Computed values

[r²SCAN] BaAg2S2 (I4/mmm): heat of formation = -1.03 eV/atom
[r²SCAN] CaYPd4Au2 (Pmm2, orthorhombic): heat of formation = -0.72 eV/atom
[r²SCAN] LiZn4N3 (P3m1, trigonal): heat of formation = -0.13 eV/atom
[r2SCAN+D4] YAsPoTe3 (P4mm, tetragonal): heat of formation = -0.63 eV/atom
[r²SCAN] Li2SrTl (Fm-3m): heat of formation = -0.26 eV/atom
[r2SCAN+U] LiMgVF7 (P1, triclinic): heat of formation = -3.30 eV/atom
[r2SCAN+D4] AsI3 (arsenic triiodide) (P63/mmc, hexagonal): heat of formation = 0.02 eV/atom; vs measured: AsI3 (R-3): formation enthalpy -58.2 kJ/mol (298.15 K, evaluated thermochemical table)
[r²SCAN] Sr7Ag3 (P63mc, hexagonal): heat of formation = -0.17 eV/atom
[GGA-PBEsol] KLiTaNbO6 (R3, rhombohedral), 2:2 superlattice: heat of formation = -2.63 eV/atom
[GGA-PBEsol] Mo2PdAl2B2 (Cmmm, orthorhombic): heat of formation = -0.62 eV/atom
[r²SCAN] α-cesium monoantimonide (P212121, orthorhombic): heat of formation = -0.62 eV/atom
[r²SCAN] ThTaB4 (Cmmm, orthorhombic): heat of formation = -0.66 eV/atom
[GGA-PBEsol] YPd2Si2 (I4/mmm): heat of formation = -1.02 eV/atom
[r²SCAN] Ra2LuPaO6 (C2/m): heat of formation = -3.59 eV/atom
[GGA-PBE] Re2Co (P63/mmc, hexagonal): heat of formation = 0.09 eV/atom
[r2SCAN+U] NiGaF6 (P312, trigonal): heat of formation = -2.33 eV/atom